DFT results

| formula | symmetry | system | experiment | theory | calculated band gap [eV] |
|---|---|---|---|---|---|
| rhombohedral AsSb2Se4 | R-3m, #166 | fixed AsSb2Te4 cell | - | rVV10 | 0.00 |
| triclinic C6H5Cl3Se | P-1, #2 | - | - | r2SCAN+rVV10 | 2.35 |
| Si2Sb2TeSe5 | P1 | at 2 GPa | - | rVV10 | 0.23 |
| ZrSiO4 | I41/amd | - | band gap = 6.5 eV (body-centred tetragonal, approximate experimental value) | r2SCAN meta-GGA | 5.22 |
| K4CuIn5Se10 | I-4 | - | - | HSE06 hybrid DFT | 1.79 |
| cubic Mg3ZnTe4 | P-43m, #215 | (111) plane strained biaxially by +4.5% | - | HSE06 hybrid DFT | 2.26 |
| cubic Rb2NaBaF6 | Fm-3m, #225 | - | - | AM05 | 0.00 |
| hexagonal BaLaS2 | P6_3/mmc, #194 | - | - | r2SCAN+rVV10 | 0.00 |
| tetragonal MoMn2Al5 | I4/mmm, #139 | -4.5% [100] uniaxial strain | - | HSEsol | 0.00 |
| trigonal Cs2PbAs2S6 | P-3m1, #164 | - | - | HSE06 hybrid DFT | 0.41 |
| tetragonal BaMg30MnO32 | P4/mmm, #123 | - | - | HSE06 hybrid DFT | 3.99 |
| trigonal H2Ca2O3 | P-3m1, #164 | +1.6% [11-20] uniaxial strain | - | HSE06 hybrid DFT | 5.57 |
| cubic HfTe3O8 | Ia-3, #206 | - | - | HSE06 hybrid DFT | 5.23 |
| hexagonal Ba5InAl5 | P-6m2, #187 | - | - | r2SCAN meta-GGA | 0.00 |
| orthorhombic VMo | Imma, #74 | - | - | HSE06 hybrid DFT | 0.00 |
| RbLiHgSe2 | I-4m2 | - | - | HSE06 hybrid DFT | 1.57 |
| Cd5TeS4 | P3m1 | - | CdS0.8Te0.2 (alloy): optical gap = 2.0 eV (film, direct allowed transition, Tauc plot) | HSE06 hybrid DFT | 0.56 |
| tetragonal Ca2InGaN2 | P4mm, #99 | - | - | HSE06 hybrid DFT | 0.00 |
| trigonal Li6NBr3 | P-3m1, #164 | fixed Li6NCl3 cell | - | PBEsol+D3 | 2.33 |
| tetragonal CdZnSi2P4 | I-4, #82 | - | - | HSE06 hybrid DFT | 2.12 |
| monoclinic AcLaTl2Te3Se | C2/m, #12 | - | - | HSE06 hybrid DFT | 1.82 |
| scheelite SrWO4 | I41/a | - | - | HSE06, corrected for spin-orbit coupling | 6.13 |
| monoclinic CsRbIn2O2 | Cm, #8 | - | - | DSH | 1.78 |
| monoclinic Sr5Fe4WO15 | C2/m, #12 | - | - | r2SCAN+U | 0.18 |
| rhombohedral TiTe2 (titanium(IV) telluride) | R-3m, #166 | - | TiTe2 (P-3m1): band gap = 0 eV (metallic, no gap) | r2SCAN+D3(BJ) | 0.00 |
| hexagonal VCo3B2 | P6/mmm, #191 | - | - | DFT-LDA | 0.00 |
| trigonal Nb2W7 | P-3m1, #164 | - | - | PBEsol+DMFT | 0.00 |
| orthorhombic Ru2PtAg | Pmmm, #47 | - | - | PBEsol+DMFT | 0.00 |
| rhombohedral Th3GeO4 | R-3m, #166 | - | - | HSE06 hybrid DFT | 0.57 |
| orthorhombic AgCNS | Pnnm, #58 | (001) biaxial strain, ε∥ = +1.5%, ε⊥ = 0 | AgCNS (C2/c): band gap = 3.4 eV (powder, nanostructure, diffuse reflectance) | r2SCAN+D3(BJ)+SOC | 2.71 |
| monoclinic SrCaS4 | P2/c, #13 | - | - | DFT (PBEsol) | 1.49 |
| MgPt5Ge | P4/mmm | - | - | r2SCAN meta-GGA | 0.00 |